Calculated properties

1. monoclinic tungsten diarsenide (WAs2) [C2/m]: r²SCAN lattice parameter a 9.080 Å, cell parameter along the b axis 3.351 Å, lattice constant c 7.715 Å, crystallographic density Dx 10.84 g/cc, mean nearest-neighbour distance 2.544 Å, interaxial angle β in the conventional cell 119.4 degrees; vs experimental value: a = 9.079, b = 3.318, c = 7.692 Å (on the paper's own axes)
2. orthorhombic Al12Ta3W [Immm], (001)-plane biaxial strain: +2%: r²SCAN lattice parameter a 5.514 Å, cell parameter along the b axis 8.604 Å, lattice constant c 10.75 Å, crystallographic density Dx 6.839 g/cc, mean nearest-neighbour distance 2.684 Å, shortest bond length from Al to its first coordination sphere 2.665 Å
3. beta-germanium nitride, substitutional iron on the germanium site, 1 of 18 replaced: HSE06 lattice parameter a 8.038 Å, lattice constant c 3.086 Å, average of the 4 shortest interatomic distances from the doping site 1.858 Å, volume change per atom 0.304 %
4. L10 iron platinum [P4/mmm]: revPBE lattice parameter a 2.747 Å, lattice constant c 3.785 Å; vs experimental value: a = 2.722, c = 3.7 Å (diffraction)
5. rhombohedral Al2N7Sc5 [R-3m]: r²SCAN lattice parameter a 3.101 Å, lattice constant c 52.90 Å, crystallographic density Dx 4.262 g/cc, mean nearest-neighbour distance 2.175 Å, shortest bond length from Al to its first coordination sphere 2.115 Å, first-shell Al bond distance (max.) 2.115 Å
6. monoclinic Na2NiO4Sn [P2/m], parallel (FM) spin order: PBEsol lattice parameter a 5.335 Å, cell parameter along the b axis 3.138 Å, lattice constant c 5.651 Å, crystallographic density Dx 5.311 g/cc, mean nearest-neighbour distance 2.155 Å
7. pyrite-type nickel diselenide: PBE+U lattice parameter a 6.176 Å; vs experimental value: a = 5.96 Å (powder)
8. cubic PdSc [Pm-3m]: r2SCAN0 lattice parameter a 3.289 Å; vs experimental value: a = 3.283 Å (CsCl type)
9. cubic strontium chloride: r2SCANh lattice parameter a 6.995 Å; vs experimental value: a = 6.977 Å (fluorite type)
10. orthorhombic AsB2Ga2In2Sb5 [Pmm2]: r²SCAN lattice parameter a 4.133 Å, cell parameter along the b axis 12.43 Å, lattice constant c 6.020 Å, crystallographic density Dx 5.769 g/cc, mean nearest-neighbour distance 2.425 Å, shortest bond length from Ga to its first coordination sphere 2.437 Å
11. tetragonal ordered CdS0.5Se0.5 [I41/amd]: r²SCAN lattice parameter a 5.582 Å, lattice constant c 11.14 Å, crystallographic density Dx 6.426 g/cc, mean nearest-neighbour distance 2.727 Å
12. orthorhombic calcium trisulfide (CaS3) [Aea2]: r²SCAN lattice parameter a 6.722 Å, cell parameter along the b axis 7.790 Å, lattice constant c 6.842 Å, crystallographic density Dx 2.526 g/cc, mean nearest-neighbour distance 2.275 Å, shortest bond length from S to its first coordination sphere 2.072 Å
13. orthorhombic potassium difluoroiodate (KIO2F2) [Pca21], substitutional iridium on the iodine site, 1 of 4 replaced: r²SCAN lattice parameter a 7.797 Å, average of the 4 shortest interatomic distances from the doping site 1.901 Å
14. monoclinic Hf2S8TaZr [Cm], substitutional arsenic on the sulfur site (site 6 of 8), 1 of 16 replaced: r2SCAN+D3(BJ) lattice parameter a 24.34 Å, cell parameter along the b axis 3.580 Å, lattice constant c 6.221 Å, average of the 3 shortest interatomic distances from the doping site 2.611 Å, volume change per atom 1.083 %
15. filled skutterudite LaOs4Sb12: r2SCAN+D4 lattice parameter a 9.335 Å; vs experimental value: a = 9.303 Å (filled skutterudite)
16. FeVO4 [Cmmm]: r²SCAN lattice parameter a 6.263 Å, cell parameter along the b axis 6.336 Å, lattice constant c 2.807 Å, crystallographic density Dx 5.092 g/cc, mean nearest-neighbour distance 1.881 Å; vs experimental value: FeVO4 (P-1): density = 3.6 g/cm³
17. trigonal Ba3HfO9Zr2 [P-3m1]: HSE06 lattice parameter a 5.920 Å, lattice constant c 7.251 Å, crystallographic density Dx 6.918 g/cc, mean nearest-neighbour distance 2.265 Å
18. gallium phosphide (GaP): PBE0 lattice parameter a 5.462 Å; vs experimental value: a = 5.449 Å (cubic, 300 K)
19. rhombohedral ordered Sc2Se1.5Te1.5 [R-3m]: HSE06+D3 lattice parameter a 3.984 Å, lattice constant c 59.52 Å, crystallographic density Dx 4.869 g/cc, mean nearest-neighbour distance 2.758 Å, shortest bond length from Sc to its first coordination sphere 2.614 Å, first-shell Sc bond distance (max.) 2.867 Å
20. monoclinic Ag5Sc [C2/m]: r²SCAN lattice parameter a 9.340 Å, cell parameter along the b axis 4.031 Å, lattice constant c 5.990 Å, crystallographic density Dx 9.041 g/cc, mean nearest-neighbour distance 2.902 Å, interaxial angle β in the conventional cell 107.9 degrees
21. orthorhombic indium sulfide (In2S3) [Imm2]: r²SCAN lattice parameter a 3.967 Å, cell parameter along the b axis 12.06 Å, lattice constant c 5.582 Å, crystallographic density Dx 4.051 g/cc, mean nearest-neighbour distance 2.442 Å, shortest bond length from S to its first coordination sphere 2.395 Å; vs experimental value: In2S3 (β, I41/amd): density = 4.613 g/cm³ (single crystal)
22. tetragonal Ca2Ge3Ru4SiSr2 [I4mm], (001)-plane biaxial strain: +0.8%: r²SCAN lattice parameter a 6.178 Å, lattice constant c 13.77 Å, crystallographic density Dx 5.720 g/cc, mean nearest-neighbour distance 2.643 Å, shortest bond length from Ca to its first coordination sphere 2.981 Å, first-shell Ca bond distance (max.) 3.635 Å
23. monoclinic Ca2FeO6Sb [P21/c]: r²SCAN (remark: not the ground state) lattice parameter a 5.424 Å, cell parameter along the b axis 5.559 Å, lattice constant c 9.431 Å
24. tetragonal CLaRu2Zn2 [P4/mmm]: r²SCAN lattice parameter a 4.109 Å, lattice constant c 5.615 Å, crystallographic density Dx 8.473 g/cc, mean nearest-neighbour distance 2.335 Å
25. perovskite gadolinium scandate: optB88-vdW lattice parameter a 5.768 Å, cell parameter along the b axis 7.959 Å, lattice constant c 5.493 Å; vs experimental value: a = 5.745, b = 7.931, c = 5.481 Å (orthorhombic perovskite, Pnma setting, powder X-ray diffraction, on the paper's own axes)
26. Mg14YSn [Amm2]: r²SCAN lattice parameter a 10.38 Å, cell parameter along the b axis 6.312 Å, lattice constant c 11.35 Å
27. orthorhombic AgBr3Rb2 [Pnma], substitutional platinum on the silver site, 1 of 8 replaced: r²SCAN lattice parameter a 9.504 Å, cell parameter along the b axis 4.735 Å, lattice constant c 18.81 Å, average of the 4 shortest interatomic distances from the doping site 2.620 Å, volume change per atom 0.142 %
28. ZrSi2C3 [Imm2]: HSE06 lattice parameter a 3.208 Å, cell parameter along the b axis 9.912 Å, lattice constant c 4.556 Å, crystallographic density Dx 4.206 g/cc, mean nearest-neighbour distance 1.927 Å, shortest bond length from C to its first coordination sphere 1.877 Å
29. tetragonal platinum manganese (MnPt) [P4/mmm]: RPBE lattice parameter a 2.840 Å, lattice constant c 3.734 Å; vs experimental value: a = 2.827 Å (β1, primitive tetragonal, 50 at.% Pt, c/a = 1.298, X-ray diffraction)
30. orthorhombic BrCsI2Pb [Pnma]: r2SCAN-L lattice parameter a 9.060 Å, cell parameter along the b axis 11.691 Å, lattice constant c 8.635 Å
31. CsRb2Ir3S6 [Cm], +1% biaxial strain in the (001) plane: HSE06 lattice parameter a 6.493 Å, cell parameter along the b axis 11.25 Å, lattice constant c 7.484 Å, crystallographic density Dx 6.812 g/cc, mean nearest-neighbour distance 2.619 Å, shortest bond length from Ir to its first coordination sphere 2.399 Å
32. tetragonal CuGa4La2Rh3 [P-4m2]: r²SCAN lattice parameter a 4.308 Å, lattice constant c 10.11 Å